When C<sub>18</sub>H<sub>14</sub>N<sub>4</sub>O<sub>2</sub> (P-1) is calculated with r2SCAN+SOC, the valence-band spin-splitting energy is 0.00 meV, the valence-band spin-splitting coefficient α is 0.00 eV Å, the SOC-induced conduction-band spin splitting is 0.00 meV and the coefficient α of the linear-in-k spin splitting in the conduction band is 0.00 eV Å. When Si-site Al (Al<sub>Si</sub>) in 24R-SiC (Wyckoff position 3a (0, 0, 0.71)) is calculated with DD-RSH-CAM (remark: further charges may be stable), the (1−/0) thermodynamic transition level above the valence band edge is 0.65 eV and the (1−/0) thermodynamic transition level below the conduction band edge is 2.19 eV. As measured, SiC (4H, P63mc) has a defect level above the valence band of 190 meV (for Al, acceptor, shallower of two levels, thermal admittance spectroscopy). As measured, SiC (phase not stated) has a defect level above the valence band of 260 meV, or 0.26 eV (for Al, acceptor). When Ag<sub>2</sub>AlBO<sub>4</sub> (I-4) is calculated with r2SCAN+SOC (remark: The undoped crystal's own electrons and holes change the coefficient by 10 μV/K or more up to 10¹⁸ per cm³ at 900 K, and the second set's often at heavier doping and lower temperature too. Those values hang on the gap, and on giving electrons and holes the same relaxation time. r2SCAN usually makes a gap too narrow. HSE06 gives these bands a gap of 2.44 eV; The holes are so heavy that they may hop rather than move in bands, which the calculation assumes), the thermopower S (undoped, T = 900 K) is -628 uV/K. When SrAg<sub>6</sub>F<sub>8</sub> (R-3) is calculated with r2SCAN+SOC, the valence-band spin-splitting energy is 0.00 meV, the valence-band spin-splitting coefficient α is 0.00 eV Å, the SOC-induced conduction-band spin splitting is 0.00 meV and the coefficient α of the linear-in-k spin splitting in the conduction band is 0.00 eV Å. We ran WC on HfAlC2 (P4/mmm) (+2.4% uniaxial strain along [001]) and found that its calculated band gap E<sub>g</sub> is 0.00 eV. When Zn<sub>3</sub>TeS<sub>2</sub> (Fdd2) is calculated with r2SCAN+rVV10, the theoretical density is 4.88 g cm⁻³, the signed distance to the hull of all other phases (positive above) is 42 meV per atom and the crystal binding energy relative to isolated atoms is 3.07 eV/atom. When C<sub>6</sub>H<sub>15</sub>N<sub>3</sub>O<sub>9</sub> (P2<sub>1</sub>) is calculated with r2SCAN+rVV10, the mean net atomic charge of C from Bader analysis is 0.85 e, the mean net atomic charge of H from Bader analysis is 0.36 e, the mean net atomic charge of O from Bader analysis is -1.02 e and the mean net atomic charge of N from Bader analysis is -0.47 e. When Nd<sub>2</sub>Zr<sub>2</sub>O<sub>7</sub> (Fd-3m) is calculated with PBE+D3 (remark: without LO-TO splitting), the highest optical phonon frequency at Γ is 738 1/cm. We ran DFT (r2SCAN) on Ba<sub>2</sub>RhTeO<sub>6</sub> (R-3m) and found that its calculated band gap E<sub>g</sub> is 0.84 eV. We ran optB86b-vdW on Ca<sub>3</sub>CuSn<sub>2</sub> (P4/mmm) and found that its density of states within about 0.2 eV of the Fermi energy is 0.475 states/eV per atom. We ran r2SCAN+rVV10 shifted to the HSE06 gap on SiTe (Cm) and found that its calculated energy difference ΔE (absorption onset minus band gap) is 0.29 eV, its optical absorption edge at 10 μm⁻¹ (direct transitions only) is 1.34 eV and its ideal solar conversion efficiency of a 0.5 micron thick PV cell without phonon-assisted absorption is 23.4 %. When Sc (0001) in contact with β-YF3-structured YF<sub>3</sub> (010) is calculated with r2SCAN+rVV10 with HSE06 band edges, the φ<sub>Bn</sub> is 2.70 eV. When NaSrCd<sub>2</sub>GeBi (P-3m1) is calculated with r2SCAN+rVV10, the theoretical density is 6.50 g cm⁻³, the signed distance to the hull of all other phases (positive above) is 36 meV per atom, the crystal binding energy relative to isolated atoms is 2.51 eV/atom and the density of states at the Fermi energy is 0.05 per eV per atom. When C<sub>12</sub>H<sub>10</sub>Cd<sub>2</sub>N<sub>16</sub> (P-1) is calculated with r2SCAN+rVV10, the calculated direct band gap is 1.77 eV. We ran r2SCAN+rVV10 on RuAl (110) with an YAlO<sub>3</sub> (100) overlayer (remark: this method missed its lab check) and found that its ion-clamped dielectric constant of the film perpendicular to its plane is 3.89. When Ni12AlB5 (Immm) is calculated with DFT (r2SCAN), the zz component of the Al electric-field-gradient tensor in its principal axis system is -1.28 ×10²¹ V/m², the quadrupole asymmetry parameter for aluminum is 0.58, the absolute value of the nuclear quadrupole coupling constant of aluminum is 4.53 MHz and the position of the highest-frequency peak in the aluminum NQR spectrum is 1.28 MHz. We ran DFT (r2SCAN) on Sc<sub>3</sub>AlC<sub>3</sub> (Pnma) and found that its volume per atom is 12.8 Å³/atom. We ran DFT (r2SCAN) on BiZn<sub>2</sub>VO<sub>6</sub> (P-1) and found that its occupation n_3d per V atom is 2.9, its band center ε_3d − E<sub>VBM</sub> of occupied V states is -3.62 eV, its occupation n_2p per O atom is 5.0 and its band center ε_2p − E<sub>VBM</sub> of occupied O states is -2.65 eV. When ReRh<sub>2</sub> (Cmcm) is calculated with hybrid DFT (HSE06), the minimum optical phonon frequency ω<sub>min</sub> at the Γ point (imaginary modes negative) is 104.5 1/cm. We ran DFT (PBEsol) on the (110) surface of Na3BrI2 (I4/mmm) (15.7 Å film) and found that its calculated band gap E<sub>g</sub> is 3.76 eV. When ZrIr<sub>2</sub>Cu (P4/mmm) is calculated with DFT (r2SCAN), the E<sub>form</sub> is -0.59 eV/atom. We ran DFT (r2SCAN) on Ca2La2Ir (P4/mmm) and found that its volume per atom is 37.0 Å³/atom. When CaLaMn<sub>2</sub>O<sub>6</sub> (Pmn2<sub>1</sub>) is calculated with r2SCAN+U, the J<sub>s</sub> is 0.73 T and the spin polarisation at the Fermi level is 100 %. We ran Boltzmann equation in the hybrid HSE06 on stishovite (SiO<sub>2</sub>) (P4<sub>2</sub>/mnm) and found that its wave-like tunneling fraction of κ<sub>L</sub> at room temperature from the Boltzmann transport equation with HSE06 is 0.46 %, its lattice thermal conductivity anisotropy ratio κ<sub>max</sub>/κ<sub>min</sub> at room temperature (BTE, HSE06) is 1.85, its lattice contribution to the thermal conductivity at room temperature, minimized over direction (Boltzmann equation, HSE06 hybrid functional) is 67.80 W/m-K, its HSE06 average phonon linewidth-to-frequency ratio at room temperature is 0.5 % and its mean phonon thermal conductivity at room temperature from Boltzmann transport with the HSE06 hybrid functional is 87.10 W/m-K. When it is measured, the thermal conductivity is 80 W/(m K) (single crystal, 295 K, time-domain thermoreflectance).